Calculated properties

r²SCAN+rVV10, averaged at 300 K gives As1 I2 La1 Mg1 (space group P3m1, no. 156) an avg. mh* of 1.22 m0.
r2SCAN gives B4 Cr2 Fe3 (space group Immm, no. 71) a total magnetic moment per atom of 1.09 μB per atom.
r2SCAN predicts that Cu1 In2 (space group Fm-3m, no. 225) has a crystallographic density Dx of 7.81 g/cm^3, a cohesive energy per atom of 2.98 eV per atom and a total density of states (TDOS) at EF of 0.32 per eV per atom.
PBE predicts that YNi2B2C (yttrium nickel borocarbide) (space group I4/mmm, no. 139) has a N(E) within ~0.2 eV of EF of 0.478 states/eV per atom.
PBE gives Co4 Fe7 Si5 (space group Amm2, no. 38) a formation energy per atom of -0.39 eV per atom.
r2SCAN gives Ac1 Ge1 Na1 Se4 (space group P21, no. 4) a calculated E_gap of 2.17 eV.
r2SCAN gives Al_Sn (next to 2 S and 4 Se) in S1 Se1 Sn1 (space group C2, no. 5) (site fraction 1/8) a total spin moment ms of the cell of 0.992 μB and a maximum atom-resolved spin moment of 0.146 μB.
PBE gives Re1 Sc3 Te2 Y3 (space group P-62m, no. 189) a crystallographic density Dx of 6.23 g/cm^3, a formation energy ΔEcp relative to the most competing phases of -46 meV/atom, a cohesive energy per atom of 4.89 eV per atom and a total density of states (TDOS) at EF of 0.78 per eV per atom.
r²SCAN+rVV10 predicts that Ag1 Be1 F3 (space group Cmc21, no. 36) has a crystallographic density Dx of 4.93 g/cm^3, a formation energy ΔEcp relative to the most competing phases of 32 meV/atom and a cohesive energy per atom of 4.50 eV per atom.
HSE06 gives Sr3V2O8 (space group R-3m) a calculated minimum direct band gap of 5.48 eV. Experiment gives it a band gap of 3.45 eV (powder, 295 K, UV-visible diffuse reflectance).
r2SCAN gives Ge5 Rh9 Y4 (space group R-3m, no. 166) a total magnetic moment per atom of 0.00 μB per atom.
r2SCAN predicts that B1 Ca3 N4 Y1 (space group C2/m, no. 12) has a formation energy per atom of -1.41 eV per atom.